chalcopyrite CuInS2 (space group I-42d) | AM05 (remark: doubtful: so small a gap may close between the k-points) | calculated band-gap energy: 0.1 eV; vs measured: band gap = 1.55 eV (chalcopyrite, single crystal, optical absorption)
α-OPb (space group P4/nmm, #129) | an optimally tuned hybrid with spin-orbit coupling | calculated band-gap energy: 1.9 eV; vs measured: band gap = 1.9 eV (tetragonal alpha-OPb, optical measurement)
C₂O₆SrZn (space group I4̄2d, #122) | HSE06 hybrid DFT | calculated band-gap energy: 6.2 eV
CuLa₃Se₇Sn (space group P6₃, #173) | r2SCAN meta-GGA | calculated band-gap energy: 1.6 eV
ClKO₃ phase II (space group R3m, #160) | HSE06 hybrid DFT | calculated band-gap energy: 6.8 eV; vs measured: ClKO3 (P21/m): band gap = 8.0 eV (reflection and photoemission yield spectra)
GaO₃Y (space group R3c, #161) | PBE0@PBE | calculated band-gap energy: 5.7 eV
KS₄SiY (space group P2₁, #4) | HSE06 hybrid DFT | calculated band-gap energy: 3.9 eV
BiNbO₆Pb₂ (space group Amm2, #38) | GGA-PBE | calculated band-gap energy: 2.0 eV
half-Heusler HfNiSn (space group F-43m), +3.6% biaxial strain in the (001) plane | DFT-LDA | calculated band-gap energy: 0.2 eV; vs measured: HfNiSn (F-43m): band gap = 0.49 eV (roughly, above 200 K, from the activation of conduction, on a single crystal)
C₂Ca-I, P = 15 GPa | HSE06@PBE | calculated band-gap energy: 1.8 eV
rhombohedral BaO₃Ti (space group R3m, #160) | GLLB-SC | calculated band-gap energy: 4.3 eV; vs measured: BaO3Ti (tetragonal, P4mm): band gap = 3.3 eV
defect chalcopyrite CdGa2S4 (space group I-4), at 3 GPa | GGA-PBEsol | calculated band-gap energy: 2.3 eV; vs measured: CdGa2S4 (I-4) at ambient pressure: band gap = 3.44 eV (298 K, direct; nature of gap disputed, absorption)
Ac₂GeO₆Zn (space group Fm3̄m, #225) | HSE06 hybrid DFT | calculated band-gap energy: 4.6 eV
As₂Ge₂S₂Zn (space group P3̄m1, #164) | HSE06 hybrid DFT | calculated band-gap energy: 1.6 eV
O₅PaSbTh₂ (space group P4/nmm, #129) | HSE06 hybrid DFT | calculated band-gap energy: 0.0 eV
ThCr2Si2-type Co₂Se₂Tl (space group I4/mmm, #139) | HSE06 hybrid DFT | calculated band-gap energy: 0.0 eV